Computed values

crystal	space group	case	method	result	experiment
Zn₃Hg₃S₄Se₂	No. 156	+1.5% uniaxial strain along [11-20]	DFT-HSE06	calculated lowest direct band-gap energy E_dir 0.694 eV; elastic strain energy 0.929 meV per atom; stress along the uniaxial loading direction (positive for tension) 0.877 GPa	-
BeZn2SeTe2	P63mc	-	DFT-HSE06	calculated lowest direct band-gap energy E_dir 1.790 eV; harmonic mean of the directional hole effective masses 0.312 m0	-
SnSb₂Te₄	No. 166	-1.5% uniaxial strain along [1-100]	LC-ωPBE	calculated lowest direct band-gap energy E_dir 3.476 eV	-
Ga3Al3P4N2	P3m1	-3.6% biaxial strain in the (11-20) plane, other dimensions held	PBE0	calculated lowest direct band-gap energy E_dir 1.442 eV; elastic strain energy 41.89 meV per atom; mean biaxial stress (tension positive) -11.66 GPa	-
B3 beryllium sulfide	-	-0.5% biaxial strain in the (111) plane	DFT-PBEsol	calculated lowest direct band-gap energy E_dir 5.504 eV	-
Cu₂BrI	No. 101	-	HSE06+D3(BJ)	calculated lowest direct band-gap energy E_dir 3.281 eV; harmonic mean of the directional hole effective masses 0.721 m0	-
Zn₅S₄Te	No. 160	-	GW (G0W0 from r²SCAN)	calculated lowest direct band-gap energy E_dir 1.463 eV	-
Al₄PAs₂Sb	No. 121	+3% uniaxial strain along [100], other dimensions held	DFT-PBEsol	calculated lowest direct band-gap energy E_dir 1.013 eV	-
Cs2SiH6	Fm-3m	-	M08-SO	calculated lowest direct band-gap energy E_dir 5.519 eV	-
NbBiBa₂O₆	No. 12	-0.8% uniaxial strain along [001]	DFT-HSE06	calculated lowest direct band-gap energy E_dir 3.138 eV	NbBiBa2O6 (double perovskite, R-3): smallest direct gap = 3.24 eV (film, UV-vis transmission and reflection)
BaSi2	P4332	-	HSE12	calculated lowest direct band-gap energy E_dir 0.524 eV	BaSi2 (Pnma): smallest direct gap = 1.39 eV (film, 500 nm, 295 K, direct absorption edge from photocurrent spectrum)
zinc-blende MgSe	F-43m	+1.2% biaxial strain in the (001) plane	M11-L	calculated lowest direct band-gap energy E_dir 3.373 eV	unstrained MgSe (zincblende, F-43m): band gap = 4.0 eV
CdHgZn2Se4	P3m1	at 6 GPa	mTASK	calculated lowest direct band-gap energy E_dir 1.585 eV	-
SnHgLi₂SeTe₃	No. 8	+0.8% uniaxial strain along [010]	evGW@r²SCAN	calculated lowest direct band-gap energy E_dir 1.575 eV	-
TaLaBa₂S₆	No. 148	-	DFT-HSE06	calculated lowest direct band-gap energy E_dir 1.994 eV	-
PtKO₆I	No. 149	+1.5% biaxial strain in the (11-20) plane	DFT-HSE06	calculated lowest direct band-gap energy E_dir 3.843 eV	-
SnZn₂Cs₄Si	No. 38	-	DFT-HSE06	calculated lowest direct band-gap energy E_dir 0.886 eV	-
As2Se3	C2/m	+1.5% uniaxial strain along [100]	HSE06+D3(BJ)	calculated lowest direct band-gap energy E_dir 1.065 eV; elastic strain energy 0.774 meV per atom; stress along the uniaxial loading direction (positive for tension) 0.676 GPa	unstrained As2Se3 (phase not stated): smallest direct gap = 2.2 eV (single crystal, optical absorption and photoconduction)
AlInSc₂N₄	No. 166	-	DFT-PBEsol	calculated lowest direct band-gap energy E_dir 2.067 eV	-
alpha-Cu₂BaSe₂	-	-1.5% biaxial strain in the (001) plane	DFT-HSE06	calculated lowest direct band-gap energy E_dir 1.750 eV; optical transition energy (median) 5.484 eV	unstrained Cu2BaSe2 (Pnma): band gap = 1.63 eV (diffuse reflectance)
BiCuSrS₃	No. 63	-	DFT-r2SCAN	calculated lowest direct band-gap energy E_dir 1.830 eV	-
Al₂InBN₄	No. 111	at 10 GPa	DFT-HSE06	calculated lowest direct band-gap energy E_dir 3.580 eV	-
LaOAt	No. 129	two-dimensional crystal, 2 layers	HSE06+D3	calculated lowest direct band-gap energy E_dir 4.355 eV	-
rhombohedral perovskite potassium niobate	-	+3% shear strain between [11-20] and [1-100]	DFT-r2SCAN	calculated lowest direct band-gap energy E_dir 3.526 eV	-